Calculated properties

Calculations on the stannite Ag2CdGeSe4(001) surface with DFT (r2SCAN) yield a valence band maximum below the vacuum level of 5.23 eV.

With DFT (r2SCAN), we obtain for Mg2Si (space group Fm-3m) (-1% biaxial strain in the (001) plane) a volume per atom of 20.8 Å³ per atom. Experiment gives unstrained Mg2Si (Fm-3m) a volume of 21.34 Å³/atom (diffraction).

With DFT (r2SCAN), we obtain for tetragonal NpOs2Si2 (space group I4/mmm, tetragonal) a reflectivity for light of wavelength 450 nm of 41 %, a reflectivity for light of wavelength 550 nm of 43 %, a reflectivity for light of wavelength 633 nm of 44 % and a reflectivity for light of wavelength 650 nm of 44 %.

Calculations on FrTlH (space group R-3m) with r2SCAN+rVV10 yield a reflectivity for light of wavelength 450 nm of 39 %, a reflectivity for light of wavelength 550 nm of 36 %, a reflectivity for light of wavelength 633 nm of 37 % and a reflectivity for light of wavelength 650 nm of 39 %.

Calculations on Sr2MnRh4As3 (space group P-4m2) with DFT (r2SCAN) yield a plasma energy ħω_p of 2.13 eV, a r.m.s. Fermi speed of 2.64 ×10⁵ m/s, a ρ_0 × λ of 33.0 ×10⁻¹⁶ Ω m², a smallest principal plasma frequency of 1.18 eV, a maximum plasma frequency of 2.47 eV and a ρλ along the most favorable axis of 24.9 ×10⁻¹⁶ Ω m².

Calculations on the cubic CrIr3(110) surface (space group Pm-3m, cubic) with DFT (r2SCAN) yield an E_vac − E_F of 4.75 eV.

Calculations on tetragonal Mg2Pd9As (space group P4/mmm, tetragonal) with DFT (r2SCAN) yield a reflectivity for light of wavelength 450 nm of 62 %, a reflectivity for light of wavelength 550 nm of 62 %, a reflectivity for light of wavelength 633 nm of 62 % and a reflectivity for light of wavelength 650 nm of 63 %.

Calculations on orthorhombic LaCe2UO8 (space group Pmmm, orthorhombic) with r2SCAN+U yield a calculated band-gap energy of 0.81 eV.

Calculations on monoclinic C4H20I8N2O4Sb2 (space group P2_1/c, monoclinic) with r2SCAN+rVV10 yield a m*_h (3° off [10−1]) of 0.56 m_0, a hole effective mass along b of 0.58 m_0 and a hole effective mass at 24° from the normal to the bc plane of 0.80 m_0.

Calculations on the CdCN2(01-12) [R-3m]/HfO2(010) [Pbca] interface with r2SCAN+rVV10 yield a work of separation (WoS) of 1.03 J/m^2, a shortest interfacial contact distance of 2.20 Å and an interface dipole barrier of -0.78 eV.

With r2SCAN+rVV10 and r2SCAN, we obtain for ZnSeO3·H2O (space group P21/c) a vibrational frequency with the highest IR intensity of 3409 cm^-1, an intensity of the strongest IR band of 1220 km/mol, a total infrared intensity of 5503 km/mol and a frequency of the highest polar LO mode of 3575 cm^-1.

With hybrid DFT (HSE06), we obtain for monoclinic IrN2 (space group P2_1/c, monoclinic) (+1.2% uniaxial strain along [010]) a longest Ir bond length in the first coordination shell of 2.129 Å and an average transverse strain of -0.139 %.

With r2SCAN0, we obtain for orthorhombic N3Cl (space group Cmc2_1, orthorhombic) a calculated band-gap energy of 4.62 eV.

Calculations on monoclinic BaLa2Nb2WO12 (space group C2/c, monoclinic) with DFT (r2SCAN) yield a bulk modulus B of 96 GPa.

Calculations on interstitial Li in alpha-SnO (space group P4/nmm) (in the growth that favours it most) with r2SCAN+rVV10 with HSE06 band edges yield a defect formation enthalpy with the Fermi energy at midgap of 1.98 eV.

Calculations on the (101) surface of Ba2OTe (space group P4/nmm) (ending in Te over Ba) with r2SCAN+rVV10 yield a position of filled surface states above the valence band edge of 0.85 eV and a direction-averaged surface stress (tensile positive) of 0.5 N/m.

Calculations on orthorhombic Cs2PdPt2S4 (space group Fmmm, orthorhombic) with r2SCAN+rVV10 yield a 3p orbital population per S atom (occupied states) of 4.6 and a normalized first moment of the occupied S 3p projected density of states about the VBM of -3.65 eV.

Calculations on Nb4B2SnS (space group P-6m2) with MACE-MPA-0 (machine-learned potential) yield a G_VRH of 91.09 GPa, a VRH Young's modulus of 226.1 GPa, an elastic stiffness constant C11 of 253.8 GPa, an elastic stiffness constant C12 of 74.36 GPa, an elastic stiffness constant C13 of 101.9 GPa and an elastic stiffness constant C33 of 245.6 GPa.

With DFT (r2SCAN), we obtain for NaSmTiO4 (space group P4/nmm) a low-frequency dielectric constant of 24.9.

With DFT (r2SCAN), we obtain for aluminum incorporated on the magnesium sublattice neighboring nitrogen incorporated on the oxygen sublattice in MgO an E_rel (lowest found at r = 3.64 Å, q = 0, zero at the nearest pair) of 0.54 eV and an E_rel (lowest found at r = 4.7 Å, q = 0, zero at the nearest pair) of 0.50 eV.

Calculations on triclinic C11H11N3O7 (space group P-1, triclinic) with r2SCAN+rVV10 yield an effective mass of electrons at an angle of 8° to the crystallographic c axis of 1.5 m_0, a m_e* at 8° from the (100) plane normal of 2.7 m_0 and an effective mass of electrons (4° from the normal to the a–c plane) of 19 m_0.

Calculations on monoclinic MoTe2 (space group C2/m, monoclinic) with r2SCAN+rVV10 yield an elastic modulus c11 of 27.6 GPa, an elastic modulus c12 of 22.7 GPa, an elastic modulus c13 of 23.3 GPa, an elastic modulus c22 of 104 GPa, an elastic modulus c23 of 42.8 GPa and an elastic modulus c33 of 136 GPa.

Calculations on monoclinic Zr4N3 (space group C2/m, monoclinic) with DFT (r2SCAN) yield a density ρ of 6.97 g/cm³, an energy relative to competing phases of 1 meV atom⁻¹, an E_coh per atom of 7.01 eV atom⁻¹ and a density of states at the Fermi energy of 0.36 per eV per atom.

Calculations on C on Si's site in zinc-blende SiGe (space group F-43m) (an ordered alloy) with hybrid DFT (HSE06) (remark: C_Si(0) can rearrange into a lower defect; shallow levels aren't counted) yield an only stable charge state of 0 e.

Calculations on rhombohedral Sc7CBr12 (space group R3, rhombohedral) with r2SCAN+rVV10 yield an average Bader volume of Sc of 11.3 Å^3, an average Bader volume of C of 19.8 Å^3 and an average Bader volume of Br of 32.6 Å^3.

Calculations on orthorhombic In5P3S3 (space group Pmm2, orthorhombic) (at 600 K) with r2SCAN+rVV10 yield a heat-carrier mean free path (median) of 27 nm, a median group velocity of heat-carrying phonons of 1.8 km s⁻¹ and a τ_median of heat-conducting phonons of 14 ps.

Calculations on chalcopyrite LiInTe2 (space group I-42d, tetragonal) (temperature: 300, mass of: In, mass: 27.0) with Boltzmann equation in r2SCAN, with In's mass set to 27 yield a directionally averaged κ_L at 300 K from the r2SCAN phonon BTE with one element's mass altered of 4.99 W m⁻¹ K⁻¹, a lattice thermal conductivity along the most conductive direction at 300 K (BTE, r2SCAN, atomic mass of one element changed) of 6.08 W m⁻¹ K⁻¹, a smallest principal component of the lattice thermal conductivity tensor at 300 K from the Boltzmann transport equation with r²SCAN and a modified mass for one element of 4.44 W m⁻¹ K⁻¹, a lattice thermal conductivity anisotropy κ_max/κ_min at 300 K with one element's mass changed (BTE, r2SCAN) of 1.37, a κ_lat (avg., isotopically pure, 300 K, r2SCAN-BTE, mass of one element modified) of 5.13 W m⁻¹ K⁻¹ and a r²SCAN BTE mode-averaged phonon linewidth normalized by frequency at 300 K with mass substitution on one element of 1.25 %.

With DFT (r2SCAN), we obtain for BaAu4Si2 (space group Cmmm) an elastic modulus c11 of 145 GPa, an elastic modulus c12 of 65.7 GPa, an elastic modulus c13 of 37.3 GPa, an elastic modulus c22 of 96.7 GPa, an elastic modulus c23 of 58.4 GPa and an elastic modulus c33 of 135 GPa.

Calculations on hexagonal Cs2NaAs (space group P6_3/mmc, hexagonal) with MACE-MPA-0 (machine-learned potential) (remark: doubtful: it relaxed to a cell whose proportions differ from the given one's by over 8%) yield a G_VRH of 5.67 GPa, a VRH Young's modulus of 14.00 GPa, an elastic stiffness constant C11 of 20.35 GPa, an elastic stiffness constant C12 of 5.52 GPa, an elastic stiffness constant C13 of 5.03 GPa and an elastic stiffness constant C33 of 11.00 GPa.

With DFT (r2SCAN), we obtain for a PtSb/3C-SiC(100) Schottky contact an interfacial energy of 0.74 J/m^2.

With DFT (r2SCAN), we obtain for tetragonal NiRuIrPt (space group P4mm, tetragonal) a volume per atom of 13.4 Å³ per atom.

With DFT (PBEsol), we obtain for orthorhombic LiGaS2 a volume per atom of 19.8 Å³ per atom. In experiments on it, the volume is 20.01 Å³/atom (diffraction).